Task: estimate the mBJ result for Rb2PdH6 in Fm-3m (+1% biaxial strain in the (001) plane) (remark: doubtful).
Answer: mean electron mass 1.11 electron masses

Q: What does r2SCAN+U give for K2FeNpO6 in Fm-3m?
A: The energy of formation is -2.3 eV per atom.

Q: What does r2SCAN give for Sc₅Pd₆Zn in Immm?
A: The resistivity times mean free path along worst axis is 14.5 ×10⁻¹⁶ Ω m².

Task: estimate the HSE06 result for the (113̄) surface of ZnBeSe₂ in Cm (ZnBeSe termination above Se, from the bulk band edges).
Answer: surface ionization energy 6.2 eV

Task: estimate the r2SCAN result for CoPTe in Pmn2₁.
Answer: states at the Fermi level 0.099 per eV per atom

Task: estimate the r2SCAN+U result for BaCr(PO₄)₂ in C2/m (calculated at 300 K).
Answer: lattice thermal conductivity 3.2 W/(m K), isotopically pure lattice thermal conductivity 3.2 W/(m K), lattice thermal conductivity in 100 nm grains 2.6 W/(m K), lattice thermal diffusivity 1.6 mm²/s, isochoric heat capacity 2.08 MJ/(m³ K) and heat capacity weighted anharmonic linewidth percent of frequency 2.3

Q: What does HSE06 give for ZnHfTa₂O₈ in C2/c?
A: The electronic permittivity is 4.34, the lowest optical vibration at Γ is 66 cm⁻¹ and the highest vibration at Γ, with the longitudinal shift is 860 cm⁻¹.

Task: estimate the PBEsol result for Y₃TaN₄ in Cmmm.
Answer: density of states within about 0.2 eV of the Fermi level 0.218 states/eV per atom, shear modulus (Hill average) 151.7 GPa, Young's modulus (Hill average) 367.6 GPa, Poisson's ratio (Hill average) 0.212, longitudinal speed of sound in a polycrystal 7.165 km/s and transverse speed of sound in a polycrystal 4.332 km/s

Q: What does r2SCAN+rVV10 give for NaAc3GeTe3 in I4132?
A: The net moment is 0.0 μB per atom.

Task: estimate the r2SCAN result for Li₂V₃WN₆ in C2/m.
Answer: volume 9 Å³ per atom

Task: estimate the r2SCAN result for the (111) surface of cubic Mg₃As₂ in Ia3̄.
Answer: surface energy 0.6 J/m²

Task: estimate the r2SCAN+rVV10 result for TlCeAlS4 in P21/m.
Answer: electrons per atom (filled shells, Tl 6s) 1.9, band centre from the valence band top (filled shells, Tl 6s) -3.86 eV, electrons per atom (filled shells, Tl 6p) 0.8, electrons per atom (filled shells, Ce 5d) 2.0, electrons per atom (filled shells, Ce 4f) 1.0 and band centre from the valence band top (filled shells, Ce 4f) -1.16 eV

Q: What does r2SCAN give for Ti₅Ta₂Pd in Fmm2?
A: The quadrupole coupling size (Pd) is 18.9 MHz and the highest NQR line (Pd) is 5.01 MHz.

Q: What does r2SCAN give for Sr₅Ca in Cmmm?
A: The bulk modulus is 12 GPa.

Q: What does r2SCAN give for K₃SrScTi₃O₁₀ in Pm?
A: The bulk modulus is 79 GPa.

Q: What does r2SCAN give for Ge₃O₄ in P4₂/mbc?
A: The rms displacement along one axis at 298 K (Ge) is 0.084 Å and the rms displacement along one axis at 298 K (O) is 0.088 Å.

Task: estimate the r2SCAN+D3(BJ) result for C12H8AgN5S3 in C2.
Answer: density of states within about 0.4 eV of the Fermi level 0.080 states/eV per atom

Task: estimate the r2SCAN+U result for Ti2O3 in P-1.
Answer: hydrostatic bulk modulus 169 GPa
In experiments on Ti2O3 (R-3c), the bulk modulus is 206 GPa (powder, synchrotron X-ray diffraction in a diamond anvil cell).

Q: What does r2SCAN+rVV10 give for InSb2Se in R3m?
A: The colour CIELAB (L*) is 78, the colour CIELAB (a*) is -2, the colour CIELAB (b*) is 1 and the colour CIELAB (C*) is 2.

Task: estimate the r2SCAN result for Ta8Nb in I4/mmm.
Answer: shear modulus 62.5 GPa, Young's modulus 170 GPa, Poisson ratio 0.36, density 15.8 g/cm³, hydrostatic bulk modulus 200 GPa and universal anisotropy index 0.06

Q: What does vdW-DF3-opt2 give for ZrAl2 in P6/mmm?
A: The density of states within about 0.2 eV of the Fermi level is 0.400 states/eV per atom and the mean Fermi velocity is 6.186 10⁵ m/s.

Q: What does r2SCAN give for Mg₃PdAg in Cmcm?
A: The nearest neighbours (Mg–Pd) is 2.74 Å and the nearest neighbours (Mg–Ag) is 2.77 Å.

Q: What does MACE-MPA-0 (machine-learned potential) give for BaPdAgCd in R3m?
A: The lowest optical phonon at the zone centre (negative if imaginary) is 50.96 cm⁻¹.

Task: estimate the r2SCAN result for Zr₄IrPd₃ in Pm.
Answer: interband ε2 (0.5 eV) 73, interband ε2 (0.75 eV) 44, interband ε2 (1 eV) 33, interband ε2 (1.25 eV) 29, interband ε2 (1.5 eV) 25 and interband ε2 (2 eV) 19